Simulation summary

compound & space group & system & functional & remark & calculated energy band gap [eV] & measured \\
\hline
CaYb(CN2)Cl2 & Cm & - & DFT-HSE06 & - & 3.20 & - \\
As3 B2 In2 Sb1 & Fmm2, no. 42 & at 2 GPa & TPSS & - & 0.00 & - \\
Gd$_x$Y$_{1-x}$VO$_4$ (x = 0.5) & I4$_1$/amd, no. 141 & random-alloy phase & DFT-HSE06 & - & 4.51 & - \\
C1 Hf3 Pd1 & Cmcm, no. 63 & - & DFT-r2SCAN & - & 0.00 & - \\
Cs2LiLa(BO3)2 & Pbcm & - & DFT-HSE06 & - & 6.09 & - \\
Al6 As1 N5 & R3, no. 146 & - & vdW-DF2 & - & 2.07 & - \\
Ag2 Cl6 Sn1 & R$\bar{3}$, no. 148 & - & r²SCAN+D3(BJ) & - & 2.25 & - \\
Cu1 K2 O7 P2 & Pnma, no. 62 & - & DFT-HSE06 & - & 4.29 & - \\
zinc-blende CdTe & F-43m & on the r2SCAN+rVV10 structure & G0W0 from r²SCAN & - & 1.80 & band gap 1.47 eV (zinc blende, 298 K) \\
Ba1 Se4 Sn1 Sr2 & Imma, no. 74 & - & DFT-HSE06 & - & 2.46 & - \\
Zr4MnNiAs2 & Pm & - & DFT-r2SCAN & - & 0.00 & - \\
Au1 Ta3 & R$\bar{3}$m, no. 166 & - & DFT-r2SCAN & - & 0.00 & Au1 Ta3 (A15, Pm-3n): band gap 0 eV (a metal, no gap) \\
C2 Cs2 O6 Pd1 & C2/m, no. 12 & - & DFT-r2SCAN & - & 1.15 & - \\
Au1 Nb1 Ti1 & P4/nmm, no. 129 & at 16 GPa & DFT-PBEsol & - & 0.00 & - \\
zircon-type hafnium silicate & - & - & DFT-HSE06 & - & 7.24 & HfSiO4 (amorphous): band gap 6.0 eV \\
In2 O6 Sr3 & I4/mmm, no. 139 & - & DFT-HSE06 & - & 2.26 & - \\
S2 Sn1 Sr1 & P2$_1$/m, no. 11 & - & DFT-PBEsol & - & 0.56 & - \\
Al3 La1 O6 & C2/c, no. 15 & - & GW (G0W0 from r²SCAN) & - & 6.88 & - \\
Pr$_2$O$_2$Te (praseodymium oxytelluride) & I4/mmm, no. 139 & - & GW (G0W0 from r²SCAN) & 4f levels left out & 3.07 & band gap 2.6 eV (powder, diffuse reflectance) \\
Al1 Au8 Pd2 & C2/m, no. 12 & - & DFT-HSE06 & - & 0.00 & - \\
C$_4$H$_{10}$ & P2$_1$/c, no. 14 & -3.6% (001) biaxial strain & HSE06+D3 & - & 8.49 & - \\
LiNb0.625Ta0.375O3 & R3c & random alloy & DFT-HSE06 & - & 5.09 & - \\
Ba1 Bi1 S3 & P2$_1$2$_1$2$_1$, no. 19 & - & r²SCAN+rVV10 & - & 1.08 & - \\
BaCa3Pt6Cu2 & R3m & - & r²SCAN+rVV10 & - & 0.00 & - \\
Al2 Co1 Ir1 & Fm$\bar{3}$m, no. 225 & - & DFT-r2SCAN & - & 0.00 & - \\
Re1 S4 V1 & Pnma, no. 62 & - & r²SCAN+rVV10 & - & 0.84 & - \\
AlPO$_4$ (aluminum phosphate) & I$\bar{4}$, no. 82 & - & HSE06@PBE & - & 7.66 & AlPO4 (phase not stated): optical gap 8.1 eV \\
HgC$_{12}$N$_6$H$_8$Cl$_2$ & P$\bar{1}$, no. 2 & - & r²SCAN+rVV10 & - & 1.35 & - \\
C$_{10}$H$_{11}$FeN$_4$O$_3$S & P$\bar{1}$, no. 2 & - & DFT-HSE06 & - & 3.39 & - \\
Pd1 Se1 Sn1 & Pca2$_1$, no. 29 & - & DFT-HSE06 & - & 0.00 & - \\
La1 O6 Sr2 Ta1 & R$\bar{3}$, no. 148 & at the lattice parameters of Ca$_2$LaTaO$_6$ & r²SCAN+rVV10 & - & 4.41 & - \\
Fe5 Si3 Zr1 & Pnma, no. 62 & - & DFT-r2SCAN & - & 0.00 & - \\